Simulation summary

r2SCAN meta-GGA run on As₃B₂Ga₂Sb (space group R3m, no. 160) finished: cell volume per atom = 19.3 Å3/atom
HSE06 hybrid DFT run on hafnium dioxide (HfO₂) (space group Pbcn, no. 60) finished: cell volume per atom = 12.3 Å3/atom; vs experimental value: HfO2 (P21/c): volume = 11.53 Å³/atom (diffraction)
r2SCAN meta-GGA run on GaSi₃Ti₂ (space group Amm2, no. 38) finished: lightness (L*) = 76, color coordinate a* = 0.00, CIELAB b* = -1, C* = 1
rev-vdW-DF2 run on RuRhZnSn (space group F-43m) finished: ΔEf = -0.29 eV atom⁻¹
r2SCAN with HSE06 band edges run on wurtzite zinc(II) oxide, substitutional palladium on the zinc site finished: (+/0) level relative to the valence band maximum = 1.45 eV, (+/0) level's depth below the conduction band minimum = 1.08 eV, (0/-) level relative to the valence band maximum = 2.46 eV, (0/-) level's depth below the conduction band minimum = 0.07 eV
r2SCAN and r2SCAN+rVV10 run on AgMg2InSe4 (space group I-42m) (remark: signs depend on the cell's orientation) finished: ionic contribution to the Pockels coefficient r63 = 0.89 pm/V, ionic contribution to the Pockels coefficient r41 = 0.43 pm/V
r2SCAN+rVV10 run on thorium disulfide (001) [Pnma] on a gallium oxide (0001) [R3̄c] substrate finished: ideal work of separation = 1.25 J/m2, smallest cross-interface atomic separation = 2.21 angstrom, interface dipole (ID) = 0.416 eV
AM05 run on HfK₂Li₂Te₄ (space group C2/m, no. 12) (remark: doubtful: it includes the strain energy of another functional's geometry) finished: ΔEf = -0.96 eV atom⁻¹
r2SCAN meta-GGA run on lanthanum magnesium titanate (La₂MgTiO₆) (space group C2/m, no. 12) finished: hole effective mass along the b axis = 1.0 m_0, hole effective mass at 16° from the normal to the bc plane = 3.0 m_0, hole mass 16° off the c-axis = 5.8 m_0
r2SCAN+rVV10 run on H₅Mn₂N₃ (space group P1̄, no. 2) finished: magnetic moment = 0.00 μ_B/atom
r2SCAN meta-GGA run on Ba₂FH₃ (space group Pmc2₁, no. 26) finished: F-site Vzz = -0.99 ×10²¹ V/m², F quadrupolar asymmetry parameter ηQ = 0.31
PET-OMat-S (machine-learned potential) run on La2Sc2AlN5 (space group R3m) (remark: without LO-TO splitting) finished: maximum zone-center phonon frequency (no LO-TO splitting) = 579 cm^-1
HSE06 hybrid DFT run on CsMnSe₂ (space group I4̄m2, no. 119) finished: wavenumber of the lowest-lying optical phonon at the Brillouin zone centre (negative if imaginary) = 58.60 cm^-1
HSE06 hybrid DFT run on KO₆SrWY (space group F4̄3m, no. 216) finished: calculated minimum direct band gap = 4.01 eV, calculated E_gap with SO coupling = 3.90 eV, calculated direct band gap with SOC = 3.90 eV
r2SCAN with hybrid band edges run on a-Al₀.₆La₀.₄O₁.₅/gallium nitride interface (remark: a learned potential made the glass; this method failed a lab check: barrier for electrons) finished: ΔEc (Al₀.₆La₀.₄O₁.₅ relative to GaN) = 2.222 eV
PET-OMat-S (machine-learned potential) run on Ag₂GaInO₄ (space group Pmma, no. 51) finished: bulk modulus K = 116 GPa
LAK run on GeTe₃Tl (space group P2₁/m, no. 11) (remark: doubtful: the cell's symmetry or starting geometry may have kept it from a lower structure) finished: electronic DOS in a window of about ±0.2 eV centered on the Fermi energy = 0.306 states/eV per atom
r2SCAN meta-GGA run on Co₂GePt₂Si (space group P4mm, no. 99) finished: absolute local spin moment on Co including SOC = 0.97 μB, net μ_spin (SOC) = 1.74 μB per formula unit
HSE06 hybrid DFT run on Bi2ZnNiO6 (space group P21/c) finished: maximum absolute site-projected moment within Ni spheres = 1.70 μB, maximum absolute site-projected moment within O spheres = 0.14 μB
r2SCAN+U run on CsCrAs2O7 (space group P21/c) finished: average chromium spin moment with its induced spin polarisation included = 3 μB
SevenNet-0 (machine-learned potential) run on Br₂IZr (space group Cmcm, no. 63) (remark: doubtful: it includes the strain energy of another functional's geometry) finished: ΔEf = -1.38 eV atom⁻¹
r2SCAN meta-GGA run on stannic oxide (SnO₂) (space group Pbca, no. 61) finished: εs = 16.0; vs experimental value: SnO2 (P42/mnm): static permittivity = 9 (ceramic)
r2SCAN meta-GGA run on SrAg2SiS4 (space group I222) (remark: signs depend on the cell's orientation) finished: ionic contribution to the Pockels coefficient r52 = -2.40 pm/V, ionic contribution to the Pockels coefficient r41 = -1.36 pm/V, ionic contribution to the Pockels coefficient r63 = -1.16 pm/V
HSE06 hybrid DFT run on Ba₂LaO₆Ta (space group I4/m, no. 87) finished: wavenumber of the lowest-lying optical phonon at the Brillouin zone centre (negative if imaginary) = -53.67 cm^-1
r2SCAN meta-GGA run on ZnMnScS4 (space group Imma) finished: D(EF) = 0.18 per eV per atom
HSE03 run on CuGaLaNi (space group R3m, no. 160) finished: wavenumber of the lowest-lying optical phonon at the Brillouin zone centre (negative if imaginary) = 84.53 cm^-1
r2SCAN+rVV10 run on Pt3IrS8 (space group R-3m) finished: real part ε1 of the complex permittivity for 633 nm light = 14, imaginary part of the dielectric function at 633 nm = 6.5
r2SCAN+rVV10 run on CrMnTe₃Zn (space group R3m, no. 160) finished: calculated band gap = 0.00 eV
r2SCAN with HSE06 band edges run on CuH₃Na₂ (space group Cmce, no. 64), substitutional samarium on the sodium site, at (0, 0.05, 0.15), Wyckoff 8f (remark: 4f levels left out) finished: (-/2-) level relative to the valence band maximum = 3.64 eV, (-/2-) level's depth below the conduction band minimum = 0.00 eV
r2SCAN meta-GGA run on PdRhY₂ (space group P4/mmm, no. 123) finished: second-order elastic constant C11 = 155 GPa, second-order elastic constant C12 = 82.0 GPa, second-order elastic constant C13 = 83.3 GPa, second-order elastic constant C33 = 149 GPa, second-order elastic constant C44 = 33.5 GPa, second-order elastic constant C66 = 40.0 GPa
r2SCAN meta-GGA run on SnP2 (space group Pa-3) finished: σ_abs/V for a small spherical nanoparticle in water at λ = 400–700 nm = 8.5 μm²/μm³, σ_abs/V for a small spherical nanoparticle in water at λ = 700–1350 nm = 4.5 μm²/μm³
r2SCAN meta-GGA run on Al₃AuBa₂Ga₄ (space group P4̄m2, no. 115) finished: σ_abs/V for a small spherical nanoparticle in water at λ = 400–700 nm = 13 μm²/μm³, σ_abs/V for a small spherical nanoparticle in water at λ = 700–1350 nm = 6.0 μm²/μm³